Computed values

Crystal & Symmetry & Case & Functional & Mean atomic volume [Å3/atom] & experiment \\
\hline
BiSn$_{2}$Ba$_{6}$ & P$\bar{6}$2m, hexagonal & - & DFT (r2SCAN) & 44.8 & - \\
Ba$_{3}$Mn(CN)$_{3}$ & P6$_{3}$/m, no. 176 & - & DFT-PBE & 21.2 & - \\
KInBr2 & Cmcm & - & optB86b-vdW & 33.7 & - \\
lanthanum monotelluride & P6$_{3}$/mmc, hexagonal & - & DFT (LDA) & 32.7 & LaTe (Fm-3m): volume = 33.22 Å³/atom (diffraction) \\
SnGa$_{2}$InZn & I4mm, tetragonal & - & DFT (r2SCAN) & 22.1 & - \\
NiAs-type TiSb & P63/mmc & - & r²SCAN+rVV10 & 21.8 & volume = 22.91 Å³/atom (diffraction) \\
CsCuCl3 & P212121 & - & r²SCAN+rVV10 & 30.1 & CsCuCl3 (P6122): volume = 26.94 Å³/atom (diffraction) \\
Ba3SrZr4O12 & Pm & - & DFT-PBE & 15.0 & - \\
cobalt sesquioxide & C2/m, monoclinic & - & PBE+U & 9.6 & - \\
PbGeTe$_{2}$ & R3m, rhombohedral & - & r²SCAN+rVV10 & 30.6 & - \\
Bi$_{2}$AgKSe$_{4}$ & Imma, orthorhombic & - & DFT (r2SCAN) & 27.5 & - \\
BiLuBa$_{2}$O$_{6}$ & R$\bar{3}$, rhombohedral & - & DFT-PBE & 15.9 & - \\
HfCa$_{2}$O$_{4}$ & P2$_{1}$/c, monoclinic & - & r²SCAN+rVV10 & 13.8 & - \\
molybdenum monophosphide & P$\bar{6}$m2, hexagonal & - & PET-OMat-S (machine-learned potential) & 14.5 & volume = 14.35 Å³/atom (diffraction) \\
Na4VO4Cl & P4/nmm & - & DFT-PBE & 16.7 & - \\
hcp aluminium & - & - & DFT-PBE & 16.6 & Al (Fm-3m): volume = 16.41 Å³/atom (diffraction) \\
Li3ScP2 & P-3m1 & - & DFT (r2SCAN) & 14.6 & - \\
cubic diamond (carbon) & - & biaxial ε$_{∥}$ = -1.6%, (001) plane & DFT-PBE & 5.6 & unstrained C (Fd-3m): volume = 5.67 Å³/atom (313 K, diffraction) \\
Nb$_{2}$NH & P6$_{3}$/mmc, hexagonal & - & DFT (r2SCAN) & 10.4 & - \\
zircon-type ZrSiO$_{4}$ & - & - & vdW-DF & 11.4 & volume = 10.91 Å³/atom (diffraction) \\
Al$_{3}$Ir$_{3}$Ba & P4/nmm, tetragonal & without spin polarization & DFT (r2SCAN) & 18.7 & - \\
TaAu$_{2}$RbTe$_{4}$ & P2, monoclinic & - & DFT (r2SCAN) & 37.1 & - \\
Cu$_{2}$SrO$_{3}$ & I4$_{1}$/amd, tetragonal & - & r²SCAN+rVV10 & 13.7 & - \\
SnSi$_{5}$ & I$\bar{4}$m2, tetragonal & - & GFN1-xTB (tight binding) & 23.4 & - \\
Ca5Ge5H2Br14 & P3m1 & - & vdW-DF-cx & 29.4 & - \\
Cu3TaSe2S2 & P-4m2 & - & DFT-PBE & 22.4 & - \\
BiMgCaSb & P4/nmm, tetragonal & - & r²SCAN+rVV10 & 28.6 & - \\
AgGaP2S6 & P-31c & - & r²SCAN+rVV10 & 20.5 & - \\
AlInN$_{2}$ & R$\bar{3}$m, rhombohedral & - & BLYP & 11.3 & - \\
LaAlF6 & Fm-3m & - & r²SCAN0 & 17.5 & - \\
Cr3Ge & Pm-3n & - & DFT-PBEsol & 11.6 & - \\
BeICl & Immm, orthorhombic & - & rev-vdW-DF2 & 29.6 & - \\